DFT results

compound & space group & system & theory & remark & result & experimental value \\
\hline
Li$_{2}$Cd$_{3}$GeTe$_{3}$Se$_{2}$S & P1, #1 & bands: hse06, direction: fastest, kelvin: 300, field: 100, length: 50 & ensemble Monte Carlo (on r2SCAN's valleys corrected by HSE06) & - & electron drift mobility in the field direction from Monte Carlo simulation 170 cm² V⁻¹ s⁻¹ & - \\
Ta$_{2}$TiCr$_{3}$P$_{3}$ & Amm2, #38 & - & PET-OMat-S (machine-learned potential) & - & isotropic shear modulus μ (Hill approximation) 132.9 GPa; Hill-averaged Young's modulus 335.1 GPa; highest Γ-point phonon frequency of the simulation cell 435.9 cm^-1; E$_{mix}$ (ref. TaCrP and TiCrP, both P-62m) -12.93 meV atom⁻¹; ν (Hill average) 0.261; longitudinal sound speed in the polycrystalline material 6.650 km s⁻¹ & - \\
rock-salt ZnO & - & - & r²SCAN & - & total magnetic moment per atom 0.0 Bohr magnetons per atom & ZnO (P63mc): saturation moment per atom 0.0045 μB (298 K, defect-induced magnetism, 480 nm thick film, maximum versus thickness; bulk is diamagnetic, SQUID magnetometry) \\
modderite (CoAs) & - & - & PBEsol & - & volume 13 Å3/atom & volume 13.52 Å³/atom (diffraction) \\
Ca$_{2}$CdSbP & Cmc2$_{1}$, #36 & recoil-free γ-ray resonance absorption by antimony-121 & r2SCAN+rVV10 & - & δ$_{IS}$ (Sb, rel. to InSb) 1.13 mm/s; Sb Mössbauer quadrupole coupling constant e²qQ 6.83 mm/s; principal component of the electric field gradient at the antimony site -15.6 ×10²¹ V/m²; electric field gradient asymmetry η at the antimony nucleus 0.47 & - \\
Pnma MoO3(100) on Cmc21 Rb2S3(010) & - & - & r2SCAN+rVV10 & - & ideal work of separation (W$_{sep}$) 0.718 J m⁻²; shortest interatomic distance across the interface 2.91 Å; interfacial dipole 4.08 eV & - \\
Ag$_{2}$SnTe$_{3}$ & Cmc2$_{1}$, #36 & - & HSE06 + spin-orbit coupling & - & Seebeck coefficient at zero doping and T = 300 K -453 uV/K; Seebeck coefficient at zero doping and T = 600 K -234 uV/K; Seebeck coefficient at zero doping and T = 900 K -117 uV/K & - \\
amorphous Ni52Ir39Ta9 & - & - & r²SCAN & a learned potential made the glass; some cells are partly ordered; not converged & thermopower at 300 K 2.0 uV/K & - \\
CePtAl$_{5}$ & P4/mmm, #123 & - & r²SCAN & - & density of states at the Fermi level 0.45 per eV per atom & - \\
FePtNi4 & P2/m & - & PBEsol+DMFT & - & largest persistent d-electron local moment in the paramagnet 2.629 Bohr magnetons; maximum instantaneous local moment of a d shell 2.830 Bohr magnetons & - \\
cubic LaSn$_{3}$(111)/hexagonal BN(0001) & - & - & r2SCAN+rVV10 with HSE06 band edges & this method failed a lab check: a barrier's change between two metals on one substrate & n-type barrier height 2.15 eV; p-type barrier height 3.37 eV & - \\
La$_{2}$PdPtSb$_{2}$ & P3m1, #156 & - & r2SCAN+rVV10 & - & imaginary dielectric function ε$_{2}$ (interband only) at 0.5 eV 6.1; imaginary dielectric function ε$_{2}$ (interband only) at 0.75 eV 3.3; imaginary dielectric function ε$_{2}$ (interband only) at 1 eV 3.3; imaginary dielectric function ε$_{2}$ (interband only) at 1.25 eV 19; imaginary dielectric function ε$_{2}$ (interband only) at 1.5 eV 34; imaginary dielectric function ε$_{2}$ (interband only) at 2 eV 19 & - \\
AuCrTiMoO$_{6}$ & P1, #1 & - & r2SCAN+U & - & enthalpy of formation -2.0 eV per atom & - \\
MoSe$_{2}$ monolayer/Ir(110) interface & - & - & r2SCAN+rVV10 & - & W$_{ad}$ (unrelaxed) 1.48 J m⁻²; interlayer distance 2.33 Å; contact work function 4.96 eV & - \\
Cs$_{2}$CdSnTe$_{4}$ & I-42m, #121 & - & AMSET (r2SCAN's bands fitted to HSE06's, with spin-orbit coupling) & - & Fröhlich scattering fraction for electrons in the impurity-free crystal at 300 K 98 %; AMSET n-type PF_best/PF_worst at 300 K and the optimal doping for the best axis 1.4; peak n-type thermoelectric power factor S²σ at 300 K along the most favorable axis, from AMSET 6.3 μW/(cm K²); n-type electrical conductivity from AMSET at a carrier density of 10¹⁹ cm⁻³ and T = 300 K 140 S/cm; electron drift mobility μ computed using AMSET at a carrier density of 10¹⁹ cm⁻³ and 300 K 87 cm² V⁻¹ s⁻¹ & - \\
GaOF & P41212 & - & r²SCAN & signs depend on the cell's orientation & Pockels tensor component r$_{41}$ 0.13 pm/V & - \\